| crystal | symmetry | case | method | cell volume per atom [Å3/atom] | measured |
|---|---|---|---|---|---|
| HgGaAlSe4 | I-4 | - | r2SCAN+rVV10 | 25.6 | - |
| Sc5C3N | P6_3mc | - | PBEsol | 15.2 | - |
| Y5BiTe4 | I4/mmm | - | r2SCAN+rVV10 | 29.4 | - |
| Ti5Ru6As | Immm | - | r2SCAN | 14.2 | - |
| Ti3IrNi3Si5 | R3m | under biaxial strain of +2% in the (0001) plane | PET-OMat-S (machine-learned potential) | 15.2 | - |
| TiAgAl3 | P3m1 | P = 10 GPa | OFR2 | 16.3 | - |
| Fr2ScTe3 | Cmcm | - | r2SCAN+rVV10 | 44.4 | - |
| TaAs2 | C2/m | under biaxial strain of +1% in the (001) plane | MS-B86bl | 18.1 | - |
| La4AsTe3 | R-3m | - | PET-OMat-S (machine-learned potential) | 32.9 | - |
| BaMgGa3 | I-4m2 | - | HISS | 23.6 | - |
| AcCu2Al | R-3m | - | r2SCAN | 21.2 | - |
| stannite Cu2ZnSiTe4 | I-42m | at 6 GPa | PBEsol | 23.9 | - |
| Ag3O | R-3 | - | r2SCAN | 15.3 | Ag3O (P-31m): volume 15.16 Å³/atom (diffraction) |
| CaLaInSn | F-43m | - | PBEsol | 28.5 | - |
| Mg4Zn3In | P4/mmm | - | r2SCAN | 18.8 | - |
| RaSrY4O8 | Pmc2_1 | - | r2SCAN | 15.4 | - |